Debye temperature: calculated and measured

α-U. Measurements give 300 K (orthorhombic (α), 298 K, calorimetric), 248 K (calorimetric, low-temperature limit) and 160 K (α, orthorhombic, calorimetric). Calculations give 304.7 K with PBEsol, 299.9 K with r2SCAN, 304.8 K with PBEsol+SOC, 282.8 K with BEEF-vdW and 249.1 K with MACE-MPA-0 (machine-learned potential).

tetragonal ZnF2. In the lab it is 294 K (rutile, from Moessbauer effect, Zn-67 Moessbauer), 416.7 K (rutile, 296 K, from elastic constants, from Hill average sound velocities at room temperature, ultrasonic pulse) and 280 K (rutile, powder, effective value, low temperature, Mössbauer and specific heat). Calculations give 382.2 K with PBE, 398 K with PBEsol, 383.5 K with SevenNet-l3i5 (machine-learned potential) and 408 K with r2SCAN.

Ca2Cu6P5 (I4/mmm). Measurements give 265 K (from the heat capacity's T³ term, on a polycrystal). Calculations give 436 K with r2SCAN.

perovskite GdMnO3. In the lab it is 474 K (orthorhombic, 300 K). Calculations give 431 K with PBEsol, 457 K with r2SCAN, 431 K with PBE, 455 K with LDA, 479 K with PBE0, 418 K with PBE+D3, 432 K with r2SCAN+rVV10 and 496 K with r2SCAN0.

Th (Fm-3m). Measurements give 165 K (low-temperature limit (0 K)), 160 K (compiled low-temperature limit) and 163 K (low temperature limit). Calculations give 189 K with r2SCAN, from the elastic constants and 192 K with r2SCAN.

β-IrSn4. In the lab it is 256 K (from the low-temperature specific heat, on a single crystal). Calculations give 251 K with r2SCAN.

alpha-SnF2 (C2/c). Experiment gives 198.4 K (monoclinic, single crystal, 293 K, from elastic constants, from Hill average velocities). Calculations give 206 K with r2SCAN.

face-centered tetragonal In. Measurements give 109 K (tetragonal, approximate), 108 K (low-temperature value) and 111 K (tetragonal, 0 K, from elastic constants). Calculations give 122 K with MS2, 90.5 K with r2SCAN, 61.9 K with vdW-DF2, 107 K with rev-vdW-DF2, 79.91 K with PBE, 88.9 K with PBEsol, 113 K with optB86b-vdW and 113 K with LDA.

cubic BAs (F-43m). Experiment gives 800 K (zincblende). Calculations give 679.3 K with AM05, 672 K with PBE, 655.4 K with PET-MAD-S 1.6 (machine-learned potential), 690.5 K with LDA, 677.9 K with PBEsol, 676.2 K with PBE+D3, 700.5 K with r2SCAN and 705.8 K with r2SCAN+D3(BJ).

alpha-ZrW2O8. In the lab it is 333 K (0 K, from elastic constants, resonant ultrasound) and 311 K (calorimetric, low-temperature heat capacity). Calculations give 327 K with r2SCAN.

LaNi2Ge2 (I4/mmm). Experiment gives 297 K (ThCr2Si2-type body-centred tetragonal, ceramic, calorimetric, low-temperature heat capacity). Calculations give 298 K with r2SCAN+rVV10, from the elastic constants.

trigonal Se (P3221). Experiment gives 151.9 K (hexagonal, from elastic constants, from measured room-temperature elastic constants) and 150 K (hexagonal). Calculations give 190.7 K with AM05, 224 K with PBE+D3(BJ), 126.2 K with PET-OMat-S (machine-learned potential), 248.4 K with LDA, 217.4 K with PBEsol, 241.1 K with revPBE+D3(BJ) and 141.1 K with r2SCAN.